Calculated properties

Within HSEsol, ZnAs2 [I4122] is found to have a computed band gap of 1.00 eV. Experiment gives ZnAs2 (P21/c) a band gap of 0.98 eV (300 K, exciton line in transmission plus binding energy).